compound; symmetry; case; theory; remark; result; experiment
LaCuSi; P6₃/mmc, No. 194; -; PBEsol; -; room-temperature resistivity 50 μΩ·cm; -
pyrite-type RuSe₂; -; -; PBEsol; -; "cell parameter a 5.919 Å; volumetric mass density 8.296 g/cm^3; ⟨dNN⟩ 2.461 Å; minimum distance from Ru to its nearest neighbors 2.461 Å; longest Ru bond length in the first coordination shell 2.461 Å"; a = 5.93 Å (C2 (pyrite type), diffraction), density 8.25 g/cm³ (pyrite)
ordered Mg₀.₇₅Zn₀.₂₅O; Pm-3m, No. 221; -3% biaxial strain in the (001) plane, other dimensions held; PBEsol+D3(BJ); -; "energy relative to the unstrained structure 23.44 meV/atom; average in-plane stress (tensile positive) -14.81 GPa"; -
ordered In₀.₅Al₀.₅N; P3m1, No. 156; -0.8% biaxial strain in the (0001) plane; PBEsol; -; V/N 13 Å3/atom; -
Cs₂AgSbCl₆ double perovskite; -; +3.6% biaxial strain in the (111) plane, other dimensions held; GLLB-SC; -; calculated band-gap energy 2.6 eV; -
NaZn₂InS₄; R-3m, No. 166; temperature: 300; Boltzmann equation in PET-MAD (on a structure that the potential relaxed and DFT didn't); -; thermal-conductivity-weighted median phonon mean free path at 300 K from the BTE with a machine-learning interatomic potential 23.8 nm; -
rutile VO₂; -; (100) surface, 4.5 Å film; PBEsol; -; surface energy 0.8 J m-2; -
MoS2, doped with 10^19 cm⁻³ Nb, grown at 900 °C with anion share 0.1; -; -; r2SCAN; -; "log₁₀(p/cm⁻³) 18.46; common logarithm of the solubility per cubic centimeter 20.19; dopant chemical potential relative to saturation -0.602 eV"; -
MgP₄; P4₁2₁2, No. 92; -; LAK; -; enthalpy of formation -0.4 eV/atom; -
rock-salt TiC; Fm-3m, No. 225; +1.6% biaxial strain in the (110) plane, other dimensions held; GFN1-xTB (tight binding); -; lowest zone-centre optic mode frequency (negative when imaginary) 332.6 1/cm; -
YOs₂SiC; Cmcm, No. 63; -; r2SCAN, for the best-conducting or the mean polarisation; -; lowest plasmon energy (best-conducting or mean polarization) 19.56 eV; -
ZnBeBr₄; I-4, No. 82; -; r2SCAN; -; total magnetic moment per atom 0.0 μB per atom; -
orthorhombic GeS; -; -; an independent-particle absorption spectrum (r2SCAN+rVV10, shifted to HSE06's gap); -; "birefringence value (Δn) at λ = 589 nm 0.202; refractive index n (λ = 589 nm) 3.74; calculated blueshift of the optical absorption onset from the electronic band gap 0.68 eV"; refractive index 3.267 (at 589 nm)
InCrSe₂; P6₃/mmc, No. 194; -; a test of r2SCAN's magnetic order (no splitting calculated); -; HSE06 mean altermagnetic band splitting 0.000 eV; -
B20 RuGe; P2₁3, No. 198; -; r2SCAN; -; V/N 14 Å3/atom; -
Cs2PbO3; Cmc21; +1% uniaxial strain along [001]; PBE; -; "cell parameter a 11.60 Å; cell length b 7.864 Å; c-axis lattice parameter 6.247 Å; volumetric mass density 6.074 g/cm^3; ⟨dNN⟩ 2.435 Å; minimum distance from O to its nearest neighbors 2.060 Å"; Cs2PbO3 (Cmc21): a = 11.32, b = 7.84, c = 6.05 Å (on the paper's own axes)
LiRuAs; P4/nmm, No. 129; -; PBEsol with the coupling to phonons; -; electronic specific heat coefficient γ 2.85 mJ/(mol K²); -
BiZnAsBr₂; Pm, No. 6; -; r2SCAN+D4, averaged at 300 K; -; avg. mh* 0.31 m0; -
CoZn3; Pm-3m; -; r2SCAN; -; "maximum on-site magnetic moment 1.52 μB; saturation magnetisation μ_0M_s 0.00 T; magnitude of the spin polarisation P at the Fermi energy 0.0 %; energy of the lowest non-ferromagnetic order relative to the ferromagnetic state -8.9 meV per magnetic atom"; -
IrCuAl₂; P4/mmm, No. 123; -; PBE; -; enthalpy of formation -0.6 eV/atom; -
La₂CF; R-3m, No. 166; -; PBEsol; -; total magnetic moment per atom 0.0 μB per atom; -
Ca₃(SO₄)₂(TeO₃); P1, No. 1; -; HSE06; -; calculated minimum direct energy gap 6.12 eV; -
hcp Cd; P63/mmc; +0.75% biaxial strain in the (10-10) plane; RPBE+D3; doubtful; "electronic DOS in a window of about ±0.2 eV centered on the Fermi energy 0.304 states/eV per atom; energy relative to the unstrained structure 0.182 meV/atom"; -
Ti2MoAl; Fm-3m; -; PBEsol; -; enthalpy of formation -0.3 eV/atom; -